Crystal  Space group  System  Method  Remark  Result  experiment
Sr2Y2Sn2O  I4/mmm  -  r²SCAN  metallic, and in good metals electrons carry most of the heat  bulk/shear modulus ratio 1.42; longitudinal acoustic velocity 4.52 km s⁻¹; transverse speed of sound 2.72 km s⁻¹; average elastic wave velocity v_m 3.01 km s⁻¹; Debye temperature (Θ_D) 294 K; κ_ph,min 0.60 W/(m·K)  -
Li2NbO3  C2/m, No. 12  -  r²SCAN shifted to the HSE06 gap  -  long-wavelength refractive index 2.26; electronic part of the relative permittivity (ε_el) 5.12; index of refraction n for 589 nm light 2.90; Δn (long-wavelength limit) 0.573; birefringence at 589 nm 1.634; direct absorption edge (α = 1 μm⁻¹) 2.12 eV  -
Sc2VMoO6  R3, No. 146  -  r²SCAN+U  -  antiferromagnetic ordering temperature 95 K; magnetic transition temperature from mean-field theory (MFT) 133 K; Curie–Weiss temperature -42 K; bandwidth of the spin-wave dispersion 43 meV; spin-wave velocity along the fastest direction 8.6 km s⁻¹; lowest magnon velocity 6.9 km s⁻¹  -
ReB2-type MnB2  P6_3/mmc, No. 194  -  r²SCAN  -  volume 8 A^3/atom  MnB2 (P6/mmm): volume 7.93 Å³/atom (diffraction)
Ca2Au2Zn3  C2/m, No. 12  -  r²SCAN  -  ε″ (interband, 3 eV) 5.2; ε″ (interband, 5 eV) 4.3  -
FeGaGe  Fddd  (010) surface, 4.3 Å film  HSE  -  WF 4.0 eV  -
cubic CoSi2(111) on tetragonal LuPO4(110)  -  -  r²SCAN+rVV10  this method failed a lab check: work of separation  work of separation per unit area 0.51 J m⁻²  -
MgZnTe2  I-42d  holes  HSE06+SOC  -  maximum PF/τ at 300 K 6.7 ×10¹⁰ W/(m K² s); maximum PF/τ at 600 K 19 ×10¹⁰ W/(m K² s); maximum PF/τ at 900 K 36 ×10¹⁰ W/(m K² s)  -
NbSeS  P3m1, No. 156  -  rev-vdW-DF2  -  formation enthalpy -1.0 eV/atom  -
Nb2FeCo  C2/m, No. 12  -  r²SCAN  the magnetic order is undecided  maximum local moment m_max 2.77 μB; μ_0M 0.43 T; absolute value of the spin polarization at E_F 17 %; E(lowest non-FM order) − E(FM) -5 meV per magnetic atom  -
Sr4AlMoO8  Cmmm, No. 65  -  HSE  -  magnitude of the largest Mo magnetic moment within atomic spheres 0.50 μB  -
CaPt3Al5  Cmcm, No. 63  -  r²SCAN  -  density of states at the Fermi energy including spin-orbit interaction 0.35 per eV per atom; cohesive energy including spin-orbit coupling 4.88 eV/atom  -
MgMoO4  Cmcm  -  r²SCAN  doubtful  electron effective mass m* 3.13 m_e  -
LiV2O4  Fd-3m  metal: Li  r²SCAN  -  cathodic limit vs. Li 2.28 V; specific capacity for the first step of reduction by lithium 155 mAh/g; oxidative decomposition voltage relative to lithium metal 2.31 V; gravimetric capacity from lithium released in the initial oxidation step 54 mAh/g  -
AlCrMoO6  P42nm  -  r²SCAN+U  -  11 component of the elastic stiffness tensor in Voigt notation 308 GPa; 12 component of the elastic stiffness tensor in Voigt notation 209 GPa; 13 component of the elastic stiffness tensor in Voigt notation 140 GPa; 33 component of the elastic stiffness tensor in Voigt notation 477 GPa; 44 component of the elastic stiffness tensor in Voigt notation 126 GPa; 66 component of the elastic stiffness tensor in Voigt notation 227 GPa  -
Ba4FeRh2O9  P321, No. 150  -  r²SCAN+U  -  net spin moment 0.1 μ_B/atom  -
La3BiO4Se3  Amm2, No. 38  -  r²SCAN  -  highest longitudinal-optic (LO) polar mode frequency 499 cm^-1  -
NaYSn2Br8  P2/m, No. 10  -  r²SCAN+rVV10  -  electron DOS effective mass 1.7 m_e; N_C (300 K) 5.5e+19 cm^-3; energy difference between the first and second conduction bands 0.06 eV; hole effective mass 1.2 m_e; m*_DOS,h 2.5 m_e; valence band effective density of states N_v at 300 K 1e+20 cm^-3  -
CsCl-type CsBr  -  -  HSE06+D3  -  NAC-corrected ω_max at Γ 116 cm^-1; LO phonon frequency at Γ 116 cm^-1  zone-centre LO phonon 112 cm⁻¹ (infrared reflectivity oscillator fit)
Sr4ZrN4  P-1  -  strained cells' stresses (r²SCAN)  -  longitudinal (P-wave) modulus fed into AMSET 114 GPa  -
ScAu3  Pmmn  -  r²SCAN  -  a-axis resistivity at 300 K 13 μΩ-cm; ρ (I ∥ b) at 300 K 13 μΩ-cm; ρ_c(300 K) 20 μΩ-cm  -
Co4PdS8  C2/m, No. 12  -  r²SCAN  -  number of electrons in occupied 3d states per Co atom 7.6; cobalt 3d band centre (filled states only, Fermi level at zero) -1.95 eV; number of electrons in occupied 4d states per Pd atom 8.7; palladium 4d band centre (filled states only, Fermi level at zero) -3.87 eV; number of electrons in occupied 3p states per S atom 4.4; sulfur 3p band centre (filled states only, Fermi level at zero) -3.85 eV  -
Ca2Pd4SiGeSb2  Amm2, No. 38  -  GGA-PBEsol  -  lowest optical-branch frequency at the BZ center (negative for an imaginary mode) 37.98 cm^-1  -
BiCuO2  P2_1/m, No. 11  CB electrons  r²SCAN+SOC  The undoped crystal's own electrons and holes change the coefficient by 10 μV/K or more up to 10¹⁸ per cm³ at 900 K, and the second set's often at heavier doping and lower temperature too. Those values hang on the gap, and on giving electrons and holes the same relaxation time. r2SCAN usually makes a gap too narrow. HSE06 gives these bands a gap of 1.75 eV  maximum PF/τ at 300 K 4.3 ×10¹⁰ W/(m K² s); maximum PF/τ at 600 K 15 ×10¹⁰ W/(m K² s); maximum PF/τ at 900 K 29 ×10¹⁰ W/(m K² s)  -